Calculated properties

* Ca3Ni4B4N3 (I4/mmm): DFT-r2SCAN shear modulus G 84 GPa, Young's modulus of elasticity 212 GPa
* Rb3Ca2PuO6 (C2/m): DFT-r2SCAN splitting between the top valence band and the next same-spin band 0.01 eV
* Sc2Se3 (R-3m): rev-vdW-DF2 lowest optical-branch frequency at the BZ center (negative for an imaginary mode) 64.52 1/cm
* Ca2RuSi2 (C2/m): DFT-r2SCAN L* (CIELAB colour) 71, a* 0.00, yellowness (b*) -2, C* value in CIELAB color space 2
* SrSnF6 (Fm-3m), negative charge carriers (e⁻): r2SCAN + SOC maximum S²σ/τ at 300 K 3.5 ×10¹⁰ W/(m K² s), maximum S²σ/τ at 600 K 9.3 ×10¹⁰ W/(m K² s), maximum S²σ/τ at 900 K 16 ×10¹⁰ W/(m K² s)
* Pb2MnO4 (P-421c): MS2 unit-cell parameter a 12.792 angstrom, c-axis lattice parameter 5.119 angstrom; vs measured: a = 12.773, c = 5.142 Å (diffraction)
* La4ZnIn2 (R-3m): DFT-r2SCAN maximum ρλ over the transport axes 66.1 ×10⁻¹⁶ Ω m²
* BaCu4P10 (R3m): DFT-r2SCAN n-type DOS effective mass 0.20 m_e, Nc at 300 K 2.3e+18 cm^-3, CB1–CB2 separation 0.89 eV, hole mass 0.47 m_e, hole density-of-states effective mass 0.45 m_e, effective density of states in the valence band at 300 K 7.7e+18 cm^-3
* Rb6PbF12 (R-3): DFT-r2SCAN bandgap calculated with spin–orbit coupling (SOC) 0.00 eV
* MgB9N (R-3m): DFT-r2SCAN mass-specific heat capacity at 300 K 0.951 J/(g K)
* AgInSe2 (R-3m): rMS-RPBEl average volume per atom 22.7 Å^3/atom; vs measured: AgInSe2 (I-42d): volume = 27.00 Å³/atom (diffraction)
* antiperovskite Ti3InC (Pm-3m): DFT-r2SCAN energy below which phonons contribute half of the electrical resistivity at 77 K 14 meV
* (111) UAu2In surface (Fm-3m), top layer Au, then U: DFT-r2SCAN WF 4.16 eV
* Cu2Fe2Ge4O13 (P21/m): r2SCAN+U convex hull distance ΔE_hull 35 meV per atom, crystal density 4.87 g/cm³
* β-K2SO4-type thallium(I) selenate: DFT-PBEsol (remark: it relaxed far from the starting structure) K0 28 GPa
* AlB2-type tantalum diboride (P6/mmm): PET-MAD-S 1.6 (machine-learned potential) formation enthalpy -0.70 eV per atom; vs measured: formation enthalpy = -209.2 kJ/mol (hexagonal, 298 K)
* Zr5Bi3 (P63/mcm): DFT-r2SCAN T_ord (mean field) 115 K, paramagnetic Curie temperature θp 115 K, magnon bandwidth 182 meV
* Al5Sb3Te3 (Pmm2): r2SCAN and r2SCAN+rVV10 high-frequency dielectric constant 8.49, ε_ionic 1.90, refractive index n 2.91, double refraction 0.011, sub-gap reflectivity R 0.239, electronic polarisability 57.4 Å³ per formula unit
* Sr2PtAu3 (R-3m): SCAN+rVV10 density of states N(E) averaged over approximately EF ± 0.2 eV 0.470 states/eV per atom
* BaNiO2 (Cmcm), strained +1.2% in shear between [001] and [010]: rigid-ion Morse (force field) (remark: doubtful: it relaxed to a cell whose proportions differ from the given one's by over 8%; without LO-TO splitting) top zone-centre optical mode 620 1/cm
* Mg2Zn4S5Te (P3): DFT-PBEsol C33 106.2 GPa, C44 20.99 GPa, Poisson's ratio (Voigt–Reuss–Hill average) 0.332, aggregate compressional wave velocity VP 5.042 km s⁻¹, aggregate shear-wave velocity VS 2.527 km s⁻¹, Debye temperature derived from elastic moduli 303.0 K
* Cs2Pt3Se4 (Fmmm): GW (G0W0@r2SCAN) calculated energy gap 2.29 eV
* La2PdZnAs2O2 (P-4m2), +0.8% strain applied along the [100] axis: HSEsol+SOC average volume per atom 18.2 Å^3/atom
* ordered Mg0.5Hg0.5Te (Pmn21): AM05 average volume per atom 32.2 Å^3/atom